TaFeAuAl (F-43m) by PBEsol (remark: not the ground state; without LO-TO splitting) => ω_max(Γ) 252 cm^-1
C6H14Mo2N2O8S4Zn (P21) by r²SCAN+rVV10 => V/N 11.1 Å^3/atom [observed: volume = 11.39 Å³/atom (93 K, diffraction)]
Sr3Au4Ge4 (Immm) by r²SCAN => density ρ 8.61 g cm⁻³, energy above the convex hull of competing phases -4 meV/atom, cohesive energy of the solid 3.78 eV/atom, density of states at the Fermi energy 0.43 per eV per atom
Hf6Fe5Cu (Immm) by PBEsol+DMFT at 600 K with a fixed double counting => smaller of the magnetic-ion shares of the valence and conduction band edge states in DMFT, taken as 0 when no gap exists or a wide band sets it 0.00 %
VMoO₅ (No. 8) by r²SCAN+U => magnetic moment per atom 0.00 μB per atom
cation-ordered wurtzite Zn₃WN₄, vacant N site, 2a position, fractional coordinates 0, 0.14, 0.62, equilibrated with the crystal's decomposition phases by r²SCAN with HSE06 band edges (remark: further charges may be stable) => formation energy in the +3 charge state with the Fermi level at the valence band maximum -0.22 eV, formation energy in the +2 charge state with the Fermi level at the valence band maximum -0.31 eV, formation energy in the +1 charge state with the Fermi level at the valence band maximum 0.27 eV, formation energy in the 0 charge state with the Fermi level at the valence band maximum 2.65 eV, formation energy in the -1 charge state with the Fermi level at the valence band maximum 5.39 eV, formation energy in the -2 charge state with the Fermi level at the valence band maximum 8.66 eV
Bi₂Te₂O₇ (No. 12), (010) slab, top layer Bi, then 2 O by r²SCAN => surface LUMO depth below the bulk conduction band minimum 0.18 eV, mean tensile surface stress (τ11 + τ22)/2 0.0 N/m
LiAc(SO₄)₂ (No. 164) by r²SCAN + spin-orbit coupling => hole-band spin splitting 0.00 meV, valence-band linear Rashba/Dresselhaus spin-splitting coefficient 0.00 eV Å, spin splitting of the conduction band 0.00 meV, conduction band spin splitting parameter αc 0.00 eV Å
ordered Hg₀.₄Zn₀.₆S₀.₄Te₀.₆ (No. 160) by PBEsol => lowest optical-branch frequency at the BZ center (negative for an imaginary mode) 17.40 cm^-1
CaCuMnTe₃ (No. 11) by r²SCAN+rVV10 (remark: metallic, and in good metals electrons carry most of the heat) => bulk/shear modulus ratio 2.41, longitudinal elastic wave velocity (vl) 3.25 km s⁻¹, transverse speed of sound 1.68 km s⁻¹, vm 1.88 km s⁻¹, ΘD 190 K, minimum lattice contribution to the thermal conductivity 0.42 W m⁻¹ K⁻¹
Ti₄Ni₄Si₇ (No. 139) by r²SCAN => Ti 3d orbital occupancy per atom 3.1, occupied Ti 3d band center relative to the Fermi level -2.04 eV, Ni 3d orbital occupancy per atom 8.9, occupied Ni 3d band center relative to the Fermi level -3.04 eV, Si 3p orbital occupancy per atom 3.0, occupied Si 3p band center relative to the Fermi level -4.37 eV
Sr2Pd4InSb3 (P-4m2) by r²SCAN => intraband plasma frequency 4.62 eV, r.m.s. Fermi speed 6.07 ×10⁵ m/s, electrical resistivity times electron MFP 14.5 ×10⁻¹⁶ Ω m², smallest principal plasma frequency 3.85 eV, maximum Drude plasma frequency 4.96 eV, ρλ product along the best axis 12.5 ×10⁻¹⁶ Ω m²
I-42d AgAlSe₂(110)/I-42d MgGeAs₂(110) interface by r²SCAN+rVV10 => ideal work of separation 1.29 J m-2, shortest cross-interface distance d_min 2.41 Å, interfacial dipole 0.23 eV
Cu₂HgZn₂ (No. 139) by r²SCAN+rVV10, from the Fermi surface => direction-averaged plasma frequency 8.56 eV
TiO₂-II (No. 60), (010) slab, on: cation by r²SCAN => ΔE_ads(H₂O) at a metal/metalloid cation site -1.13 eV, ΔE_ads(NH₃) at a metal/metalloid cation site -1.21 eV, relative energy of adsorption ΔEad(H₂O) − ΔEad(NH₃) at a surface metal or metalloid ion 0.08 eV
P6₃/mmc TaS₂(0001)/I4/mcm Ta₂Ni(110) interface by r²SCAN+rVV10 => work of separation W_sep 3.09 J m-2, shortest film–substrate distance 2.38 Å, contact potential Vc 2.12 eV
AgTi (P-6m2) by r²SCAN => phonon-limited basal-plane resistivity at room temperature 52.41 μΩ·cm, phonon-limited resistivity along the c axis at room temperature 206.8 μΩ·cm, λep 0.562, 300 K electron mean free path 3.405 nm
SrNiCuIn (No. 160) by r²SCAN => elastic modulus c11 134 GPa, elastic modulus c12 68.9 GPa, elastic modulus c13 18.5 GPa, elastic modulus c33 78.6 GPa, elastic modulus c44 13.7 GPa, elastic modulus c14 -2.0 GPa
P2₁3 RuSi(100)/I4/mmm Sr₄P₂O(001) heterointerface by r²SCAN+rVV10 with HSE06 band edges => VBO (RuSi − Sr₄P₂O) 0.791 eV, CBO (RuSi − Sr₄P₂O) -0.418 eV
VCdI₄, neutral vacant vanadium site in a sheet, 36-atom supercell, referenced to the pure elements by r²SCAN+D3(BJ)-ATM (remark: doubtful: it includes the strain energy of another functional's geometry) => ΔEf 2.40 eV
Cr₃N₂ (No. 167) by r²SCAN => magnetic polarization J 0.50 T, DOS spin polarization at EF 66 %
ordered Ba₀.₅Sr₀.₅Sb₂ (No. 2), 2/2 SL by r²SCAN => V/N 34.5 Å^3/atom
InAl5P2As4 (P3m1) by MS1 => E_f -0.58 eV/atom
R-3m NaLuS₂(0001)/Pmc2₁ ScAlN₂(110) [wurtzite (10-10)] heterointerface by r²SCAN+rVV10 with HSE06 band edges => VBO (NaLuS₂ − ScAlN₂) 0.66 eV, CBO (NaLuS₂ − ScAlN₂) -0.30 eV